Computed values

crystal & symmetry & functional & lattice vibrational entropy at 50 K [J/(mol K)] & lattice vibrational entropy at 100 K [J/(mol K)] & lattice vibrational entropy at 200 K [J/(mol K)] & lattice vibrational entropy at 298 K [J/(mol K)] & lattice vibrational entropy at 600 K [J/(mol K)] & lattice vibrational entropy at 1000 K [J/(mol K)] & experiment \\
\hline
tetragonal CuCaF4 & I4/mcm, no. 140 & r²SCAN & 9.0 & 36.0 & 95.4 & 142.8 & 238.8 & 313.2 & - \\
GeAs2Te4 & Pnma & r2SCAN+rVV10 & 58.1 & 140.7 & 248.5 & 315.7 & 436.1 & 525.0 & - \\
triclinic CuMg2As2O8 & P-1, no. 2 & r²SCAN & 13 & 52 & 146 & 228 & 413 & 568 & - \\
Na3AsS3 & P213 & r²SCAN & 27.3 & 84.7 & 177.1 & 240.1 & 357.7 & 445.9 & - \\
hexagonal CdLiBO3 & P-6, no. 174 & r²SCAN & 9.0 & 28.2 & 69.0 & 104.4 & 185.4 & 255.0 & - \\
trigonal K2GeF6 & - & r²SCAN & 26.1 & 79.2 & 171.9 & 242.1 & 384.3 & 495.0 & - \\
Pr2Be2GeO7 & P-421m & r²SCAN & 10 & 44 & 125 & 198 & 367 & 510 & - \\
rhombohedral Ti2MnNiO6 & R3, no. 146 & r2SCAN+U & 6 & 31 & 104 & 172 & 321 & 442 & - \\
rhombohedral PtCa4O6 & R-3c, no. 167 & r²SCAN & 11 & 51 & 146 & 228 & 397 & 532 & - \\
orthorhombic CdAs2 & Pna21, no. 33 & r2SCAN+rVV10 & 19.2 & 46.5 & 87.9 & 115.5 & 166.2 & 204.3 & - \\
monoclinic LaBa3S4 & P2/c, no. 13 & r2SCAN+rVV10 & 37.6 & 111.2 & 224.0 & 298.4 & 434.4 & 536.0 & - \\
alpha-Ti4Bi2O11 & - & r²SCAN & 32 & 97 & 233 & 350 & 607 & 813 & - \\
FeSb2Se4 & C2/m & r2SCAN+rVV10 & 46.2 & 120.4 & 224.7 & 291.2 & 410.9 & 499.8 & - \\
monoclinic Sb2AsSe2 & C2/m, no. 12 & r2SCAN+rVV10 & 37.0 & 89.5 & 163.0 & 210.0 & 295.5 & 359.0 & - \\
Mg3HgS4 & Pmn21 & r²SCAN & 32.8 & 81.6 & 170.4 & 238.4 & 368.8 & 468.8 & - \\
Zr3WN6 & Cmc21 & r²SCAN & 10 & 42 & 116 & 181 & 326 & 446 & - \\
cubic In7GeIrO8 & F-43m, no. 216 & r²SCAN & 42 & 134 & 303 & 435 & 704 & 913 & - \\
rhombohedral ZrBa4O6 & R-3c, no. 167 & r²SCAN & 40 & 111 & 234 & 326 & 505 & 642 & - \\
Ta5Ni4P4 & I4/m & r²SCAN & 22 & 98 & 243 & 352 & 564 & 727 & - \\
Dy3Ni13B2 & P6/mmm & r²SCAN & 41 & 158 & 369 & 522 & 817 & 1040 & - \\
rock-salt LiI & - & r2SCAN+rVV10 & 15.0 & 36.0 & 65.2 & 83.8 & 118.0 & 143.4 & standard entropy 86.8 J/(mol K) (298.15 K, evaluated compilation) \\
Ho2CdS4 & Fd-3m & r2SCAN+rVV10 & 31.5 & 83.3 & 172.2 & 233.8 & 351.4 & 439.6 & - \\
orthorhombic AlAg2F5 & Immm, no. 71 & r²SCAN & 28.8 & 76.8 & 158.4 & 220.8 & 347.2 & 445.6 & - \\
trigonal NbTaBaS6 & P3, no. 143 & r2SCAN+rVV10 & 50.4 & 116.1 & 224.1 & 301.5 & 450.0 & 562.5 & - \\